[HSE06] YAB (Al3B4O12Y), Eu_Y center: charge-state transition level (-1/0) referenced to the VBM = 4.03 eV, charge-state transition level (-1/0) under the CBM = 3.33 eV
[LDA] rhombohedral graphite (C) [R-3m], -3.6% biaxial strain in the (0001) plane: V/N = 8 Å3/atom; vs lab value: unstrained C (R-3m): volume 8.74 Å³/atom (diffraction)
[r²SCAN+SOC] Ag4P10Sn [R3m], holes (remark: The undoped crystal's own electrons and holes change the coefficient by 10 μV/K or more up to 10²⁰ per cm³ at 300 K, up to 10²⁰ at 600 K and up to 10²⁰ at 900 K, and the second set's often at heavier doping and lower temperature too. Those values, of which some even have their sign reversed, hang on the overlap, and on giving electrons and holes the same relaxation time. r2SCAN can close a real gap. HSE06 gives these bands no gap): peak thermoelectric power factor per relaxation time at 300 K = 2.0 ×10¹⁰ W/(m K² s), peak thermoelectric power factor per relaxation time at 600 K = 8.3 ×10¹⁰ W/(m K² s), peak thermoelectric power factor per relaxation time at 900 K = 16 ×10¹⁰ W/(m K² s)
[r²SCAN+rVV10] Bi2Ca4Sb [I-42d]: ρλ product along the least favorable axis = 42.8 ×10⁻¹⁶ Ω m²
[PET-OMAD-S (machine-learned potential)] Al4As3Ga2P3 [P3m1]: lowest optical phonon frequency at Γ (imaginary shown as negative) = 42.85 cm-1
[LDA (VWN)] NbSSe3Ta [P-3m1], under 8 GPa pressure: near-Fermi-level density of states (DOS, window half-width ≈ 0.4 eV) = 0.679 states/eV per atom
[HSE06] F4GaH2K3 [C2/m]: calculated band gap Eg = 7.1 eV
[evGW0@r²SCAN] GeMg6O8 [Fm-3m], under 6 GPa pressure: calculated band gap Eg = 7.8 eV
[r²SCAN+U] γ-LiO5V2: principal EFG component Vzz at the Li site = -0.177 ×10²¹ V/m², Li quadrupolar asymmetry parameter ηQ = 0.65, modulus of the lithium nuclear quadrupole coupling e²Qq/h = 0.171 MHz, maximum lithium nuclear quadrupole resonance (NQR) frequency = 0.091 MHz
[r2SCAN] BaSi(PO4)2 [R-3m]: V/N = 13 Å3/atom
[r²SCAN+U] Li2MnV(PO4)2F2 [P-1]: Néel temperature = 24 K, magnetic transition temperature (MFA) = 41 K, Weiss temperature = 12 K, total magnon bandwidth W_mag = 13 meV, maximum magnon velocity = 2.7 km s⁻¹, minimum magnon velocity v_min = 0.50 km s⁻¹
[PBEsol] CoZn [Pmma]: calculated density = 8.91 g/cm^3, E_hull (compound itself excluded from the hull) = 80 meV per atom, D(EF) = 1.28 per eV per atom
[r²SCAN+rVV10] As20Te80 glass (remark: a learned potential made the glass): mass density (ρ) = 5.64 g/cm^3
[r2SCAN] V4WZr [F-43m]: zirconium 4d occupation number per atom = 3.2, Zr 4d-band center vs. EF (occupied states) = -1.41 eV, vanadium 3d occupation number per atom = 4.0, V 3d-band center vs. EF (occupied states) = -1.16 eV, tungsten 5d occupation number per atom = 5.0, W 5d-band center vs. EF (occupied states) = -1.48 eV
[r2SCAN] CaIrO6Pt [P-31c]: rate of change of the band gap with pressure = -1.7 meV/GPa, calculated band gap volume deformation potential = 0.17 eV, calculated slope of the minimum direct gap vs. ln(V/V0) = 0.05 eV, slope of ln(magnetic moment) vs. ln(volume) = 0.19, bulk modulus = 97.5 GPa
[r2SCAN] AgAlSTe [I212121]: calculated density = 4.769 g/cm^3, ⟨dNN⟩ = 2.451 Å, a-axis lattice constant = 5.894 Å, lattice parameter b = 6.285 Å, length of lattice vector c = 11.07 Å, mean bond length between the Al site and its 4 nearest neighbours = 2.440 Å
[r2SCAN] AlOF [Pnma], at 600 K: lattice thermal conductivity (kL) = 3.6 W/(m K), lattice contribution to thermal conductivity in the isotopically pure limit = 3.7 W/(m K), κ_lat (grain size 100 nm) = 3.3 W/(m K), thermal diffusivity α (lattice only) = 1.0 mm²/s, constant-volume heat capacity = 3.60 MJ/(m³ K), specific-heat-weighted anharmonic phonon linewidth in percent of frequency = 3.9
[r2SCAN] Co2Si2Y [I4/mmm]: E_form = -0.8 eV atom⁻¹
[r²SCAN+rVV10] Ba2CeSe5Zn [Cmc21]: calculated smallest direct gap = 0.69 eV
[r²SCAN+rVV10] CdCu2GeSTe3 [Cm], T = 300 K: median mean free path of heat-carrying phonons = 110 nm, median speed of heat-carrying phonons = 1.9 km s⁻¹, median phonon scattering time for heat-carrying modes = 51 ps
[r2SCAN] Ag3Zn [I4/mmm]: E_form = 0.0 eV atom⁻¹
[HSE06+SOC] GaAs/Al0.875Ga0.125As0.9375P0.0625 heterostructure on GaAs(001): conduction band offset Ec(second layer) − Ec(first layer) = 0.132 eV, valence band offset Ev(first layer) − Ev(second layer) = 0.546 eV, calculated energy gap of the first layer = 1.304 eV, calculated energy gap of the second layer = 1.982 eV
[r2SCAN] CuAu-ordered InGaP2 [P-4m2]: E_above_hull = 29 meV per atom, energy of cohesion = 3.43 eV atom⁻¹, calculated density = 4.47 g/cm^3
[r2SCAN] GeHfO4 [I41/a]: average phonon frequency of the Hf atoms = 164 cm-1, average phonon frequency of the Ge atoms = 297 cm-1, average phonon frequency of the O atoms = 503 cm-1